According to r²SCAN+rVV10, PdTeS in Cc, monoclinic has a volume of 21.4 Å^3/atom.
At the PBE level, CaZrNi2Sb2 in P-4m2, tetragonal shows a volume of 20.6 Å^3/atom.
According to r2SCAN, ThIr in Pnma has a volume of 23.5 Å^3/atom.
At the MACE-MPA-0 (machine-learned potential) level, ordered Ta0.5Nb0.5N in Pmm2, orthorhombic (SL with (m, n) = (4, 4)) shows a volume of 10.9 Å^3/atom.
According to r2SCAN, SrSnS2 in Pm, monoclinic has a volume of 25.9 Å^3/atom.
At the r2SCAN level, Fe2IrTcO8 in C2 shows a volume of 10.5 Å^3/atom.
At the r2SCAN level, LiSi2BO6 in P21 shows a volume of 11.3 Å^3/atom.
At the PBEsol level, GaAl2P2As in P3m1, trigonal (ε_biax = +2% in the (0001) plane) shows a volume of 21.8 Å^3/atom.
According to PET-OMAD-S (machine-learned potential), RuAl in R-3m has a volume of 13.2 Å^3/atom. In the lab, RuAl (Pm-3m) shows a volume of 13.39 Å³/atom (diffraction).
At the PBEsol+D3 level, cubic BaF2 in Fm-3m (at 4 GPa) shows a volume of 18.1 Å^3/atom. Experimentally, BaF2 (Fm-3m) at ambient pressure has a volume of 19.86 Å³/atom (diffraction).
At the PBE level, zinc oxide (ε_biax = +2.4% in the (0001) plane) shows a volume of 12.5 Å^3/atom. Measurements on unstrained ZnO (P63mc) find a volume of 11.90 Å³/atom (298 K, diffraction).
At the r²SCAN+U level, Nd2FeAlO6 in P2_1/m, monoclinic shows a volume of 11.3 Å^3/atom.
At the PBE level, silver telluride in P6_3/mmc, hexagonal shows a volume of 75.7 Å^3/atom. As measured, Ag2Te (P21/c) has a volume of 22.58 Å³/atom (295 K, diffraction).
At the r²SCAN+U level, NaAlCrF6 in P-42_1m, tetragonal shows a volume of 12.2 Å^3/atom.
At the r2SCAN level, YPdPt2 in P4/mmm, tetragonal shows a volume of 17.2 Å^3/atom.
According to r²SCAN+rVV10, KCaScS3 in P2_1/m, monoclinic has a volume of 23.0 Å^3/atom.
According to r2SCAN, Na3BaLaO4 in Cm, monoclinic has a volume of 17.4 Å^3/atom.
At the PBEsol level, matlockite-type PbFI shows a volume of 26.2 Å^3/atom. Measurements on PbFI (P4/nmm) find a volume of 26.33 Å³/atom (293 K, diffraction).
At the r2SCAN level, PrPd6Zn in Fm-3m, cubic shows a volume of 16.5 Å^3/atom.
At the PBEsol level, NaSnAs in P6_3mc, hexagonal shows a volume of 27.0 Å^3/atom.
According to r²SCAN+rVV10, K2OsTaO6 in R-3m, rhombohedral has a volume of 12.1 Å^3/atom.
At the r²SCAN+rVV10 level, cubic barium chloride shows a volume of 32.3 Å^3/atom. When it is measured, the volume is 32.95 Å³/atom (diffraction).
According to r2SCAN, WMoC in R3m has a volume of 12.4 Å^3/atom.
At the PBEsol level, zinc telluride (under 1 GPa pressure) shows a volume of 27.4 Å^3/atom. In the lab, ZnTe (F-43m) at ambient pressure shows a volume of 28.22 Å³/atom (diffraction).
At the PBEsol level, AlBN2 in P-4m2, tetragonal (ε_biax = +2% in the (110) plane) shows a volume of 8.2 Å^3/atom.
According to r²SCAN+rVV10, Hg2As3Cl in C2/c, monoclinic has a volume of 24.7 Å^3/atom.
According to r2SCAN, LiMnN2 in P6_3/mmc, hexagonal has a volume of 7.9 Å^3/atom.
According to r2SCAN, Li2CuRe3O12 in I422 has a volume of 35.0 Å^3/atom.
At the r2SCAN level, Pd2Au2Sn5Bi3 in P1 (no spin) shows a volume of 25.1 Å^3/atom.
At the r2SCAN level, TaCoIr in P6_3/mmc, hexagonal shows a volume of 13.9 Å^3/atom.
At the PBE level, Li2MgAl in F-43m, cubic shows a volume of 18.2 Å^3/atom.
According to r2SCAN, silver selenate in Fd-3m, cubic has a volume of 13.6 Å^3/atom. In the lab, Ag2SeO4 (Fddd) shows a volume of 14.60 Å³/atom (diffraction).